Computed values

In3Cr2Br9 (P3m1) by r²SCAN+U+rVV10 => volume 29.2 Å3/atom
tetragonal KN3 (I4/mcm), -2% uniaxial strain along [100] by PBEsol => volume 16.1 Å3/atom; vs experiment: unstrained KN3 (I4/mcm): volume 16.62 Å³/atom (diffraction)
half-Heusler ZrRhSb by r²SCAN => volume 20.8 Å3/atom
Sc₄Ni₃Pt (R3̄m, rhombohedral) by r²SCAN => volume 16.1 Å3/atom
SrZnSbH (P4/nmm, tetragonal) by r²SCAN => volume 21.5 Å3/atom
C6H3O3NI2 (P-1) by r²SCAN+rVV10 => volume 14.1 Å3/atom; vs experiment: volume 14.42 Å³/atom (120 K, diffraction)
BaAuF₄ (I4/mcm, tetragonal) by r²SCAN => volume 18.1 Å3/atom
Cu₂BeSiS₄ (I4̄, tetragonal) by r²SCAN+rVV10 => volume 16.4 Å3/atom
K3LiCe3S8 (R-3m) by r²SCAN+rVV10 => volume 27.4 Å3/atom
MgFeSi₂O₆ (C2/c, monoclinic) by r²SCAN+U => volume 11.1 Å3/atom
CePtAl₂ (Cmcm, orthorhombic) by r²SCAN => volume 20.8 Å3/atom
SrZn6Ga2 (P4/mmm) by r²SCAN => volume 17.4 Å3/atom
MoZn3 (Pm-3m) by r²SCAN => volume 14.0 Å3/atom
ordered LiMg₀.₅Cd₀.₅Cl₃ (R3, rhombohedral) by r²SCAN => volume 20.8 Å3/atom
TiTaCd₂ (P4/mmm, tetragonal) by HSE06 (remark: doubtful: the cell isn't fully relaxed) => volume 18.8 Å3/atom
Cd₂ScIn₃O₈ (R3̄m, rhombohedral) by LDA => volume 13.3 Å3/atom
calcium peroxide (Cmcm, orthorhombic), -1.5% biaxial strain in the (001) plane by HSE06 => volume 14.0 Å3/atom
barium platinate (P6₃mc, hexagonal) by SCAN+rVV10 => volume 15.3 Å3/atom
Ra₂PtAmO₆ (Fm3̄m, cubic) by r²SCAN => volume 15.3 Å3/atom
Na₂TlIrF₈ (Cmmm, orthorhombic) by r²SCAN => volume 14.3 Å3/atom
Ba₅Ir₂O₉ (P321, trigonal) by r²SCAN => volume 16.6 Å3/atom
TiNiIrZn (F4̄3m, cubic) by r²SCAN => volume 13.4 Å3/atom
HfPd4Au4 (I4/mmm) by r²SCAN => volume 16.5 Å3/atom
ScAl₂CON (R3̄m, rhombohedral) by r²SCAN => volume 11.1 Å3/atom
GaHf₇Ge₁₅AsO₄₈ (P1, triclinic) by r²SCAN => volume 13.7 Å3/atom
Mg₃Y₂Lu₂Co₂ (Pm, monoclinic) by r²SCAN => volume 23.1 Å3/atom
Sr₂PdPt₄Sb₃ (P4̄m2, tetragonal) by r²SCAN => volume 22.4 Å3/atom
ordered MgTe₀.₂₅Se₀.₇₅ (P4̄3m, cubic) by r²SCAN => volume 28.1 Å3/atom
CsRaPSe₄ (P2₁/m, monoclinic) by r²SCAN+rVV10 => volume 33.7 Å3/atom
NbPt₂ (Immm, orthorhombic), +2% uniaxial strain along [010] by HISS => volume 15.6 Å3/atom; vs experiment: unstrained NbPt2 (Immm): volume 15.60 Å³/atom (diffraction)
Pb₂CrSbO₆ (C2/m, monoclinic) by r²SCAN => volume 12.5 Å3/atom
Pb₂OClF (Cmme, orthorhombic) by r²SCAN => volume 21.0 Å3/atom; vs experiment: volume 20.61 Å³/atom (diffraction)